Simulation summary

## CdFeF5 (C2/c, no. 15)
r2SCAN results
formation energy from the elements: -2.5 eV atom⁻¹

## filled skutterudite BaOs4Sb12
r2SCAN results
formation energy from the elements: -0.2 eV atom⁻¹

## MgSiSe3 (C2/m, no. 12)
r2SCAN+rVV10 results
formation energy from the elements: -0.8 eV atom⁻¹

## Cu2PSe4 (I-42m, no. 121)
r2SCAN results
formation energy from the elements: -0.2 eV atom⁻¹

## MoAlB (Cmcm, no. 63)
PBE results
formation energy from the elements: -0.1 eV atom⁻¹
measured: formation enthalpy -132 kJ/mol (layered orthorhombic MoAlB, ceramic, 298 K, thermal analysis and calorimetry with literature data for MoB and Al)

## pyrochlore PbTiO3, no spin
PBE results
formation energy from the elements: -2.1 eV atom⁻¹
measured: PbTiO3 (macedonite, P4mm): formation enthalpy -1198.7 kJ/mol (298.15 K)

## FeIr3 (Pm-3m, no. 221)
r2SCAN results
formation energy from the elements: -0.1 eV atom⁻¹

## LiZnP (P63mc, no. 186)
r2SCAN results
formation energy from the elements: -0.6 eV atom⁻¹

## Mn3Rh4As (R-3m)
r2SCAN results
formation energy from the elements: -0.5 eV atom⁻¹

## CoTiAl3 (P3m1)
PET-OMat-S (machine-learned potential) results
formation energy from the elements: -0.3 eV atom⁻¹

## Ti3Ni4Sb4 (I-42m, no. 121)
r2SCAN results
formation energy from the elements: -0.6 eV atom⁻¹

## SmCrO3 (Imma, no. 74)
PBE results
formation energy from the elements: -2.7 eV atom⁻¹

## AuAg2Sn (P-6m2, no. 187)
AM05 results
remark: doubtful: it includes the strain energy of another functional's geometry
formation energy from the elements: 0.1 eV atom⁻¹

## KAg3BaS3 (P-6c2, no. 188)
r2SCAN+rVV10 results
formation energy from the elements: -0.9 eV atom⁻¹

## TiGa2 (I4/mmm)
PBE results
formation energy from the elements: -0.2 eV atom⁻¹

## MoPO4 (P4122, no. 91)
r2SCAN+U results
formation energy from the elements: -2.3 eV atom⁻¹

## Al3Nb6O11 (P-3m1, no. 164)
r2SCAN results
formation energy from the elements: -2.5 eV atom⁻¹

## Zn3BeS4 (Pmm2, no. 25)
r2SCAN results
formation energy from the elements: -1.0 eV atom⁻¹

## Ag2Ba9As2S7 (R-3m)
PBE results
formation energy from the elements: -1.7 eV atom⁻¹

## vacancy-ordered double perovskite Cs2SnBr6
r2SCAN results
formation energy from the elements: -1.4 eV atom⁻¹

## PdRuAs2S2 (P21)
r2SCAN+rVV10 results
formation energy from the elements: -0.5 eV atom⁻¹

## ZnSe (P63/mmc, no. 194)
rSCAN results
formation energy from the elements: -0.5 eV atom⁻¹
measured: ZnSe (F-43m): formation enthalpy -163 kJ/mol (298 K)

## Rh2FeAl (Fm-3m, no. 225)
r2SCAN results
formation energy from the elements: -0.7 eV atom⁻¹

## MgSnO2 (R3m)
revTPSS results
remark: doubtful: it includes the strain energy of another functional's geometry
formation energy from the elements: -1.7 eV atom⁻¹